We ran the RPA on formation and cohesion (on r²SCAN's orbitals) on alpha-quartz BeF2 and found that its cohesive energy in the random-phase approximation is 5.02 eV per atom and its compound formation energy from RPA total energies is -3.48 eV per atom. In experiments on it, the formation enthalpy is -1027 kJ/mol (298 K, Kubaschewski thermochemical tables). In experiments on BeF2 (phase not stated), the cohesive energy is 5.13 eV per atom (heats of formation).
We ran the RPA on formation and cohesion (on PBEsol's orbitals) on CsCl-type ScSb and found that its cohesive energy in the random-phase approximation is 3.83 eV per atom and its compound formation energy from RPA total energies is -0.67 eV per atom. When ScSb (Fm-3m) is measured, the cohesive energy is 774 kJ/mol, or 4.01 eV per atom (heats of formation) and the formation enthalpy is -224 kJ/mol (298 K, direct synthesis calorimetry).
When BaHg2Sn2 (space group P4/nmm) is calculated with the RPA on formation and cohesion (on PBEsol's orbitals), the cohesive energy in the random-phase approximation is 2.18 eV per atom.